Formula, Space group, System, Method, Remark, Result, lab value
TiAlN2, "P-4m2, #115", -, PBEsol, -, elastic Debye temperature 698.2 K, -
Pd (palladium), -, -, PBE, doubtful, density of states within about 0.4 eV of the Fermi level 1.669 states/eV per atom, -
chalcopyrite CuBS2, -, "(001)-plane biaxial strain: +2.4%, cell clamped out of plane", LDA, -, hole mass (harmonic mean over directions) 0.623 m_e, -
NO2 (nitrogen dioxide), "P21/m, #11", -, r2SCAN+D4, -, theoretical band gap 2.33 eV, -
GaP (gallium phosphide), -, -, PBEsol, -, volume 20.1 Å³ per atom, volume 20.24 Å³/atom (diffraction)
2H-silver gallium oxide, "P63/mmc, #194", -, r²SCAN, doubtful, hole mass (harmonic mean over directions) 1.330 m_e, -
WMoS2Se2, "Cm, #8", "[010] axis strained by +1.6%, remaining dimensions unchanged", PBE+D3(BJ), -, static dielectric constant 13.4, -
HfGeSi, F222, -, LAK, -, density of states within about 0.4 eV of the Fermi level 0.287 states/eV per atom, -